The ionization potential is 393 kJ/mol for francium, 509 kJ/mol for radium, 519 kJ/mol for actinium, 609 kJ/mol for thorium, 598 kJ/mol for uranium and 605 kJ/mol for neptunium.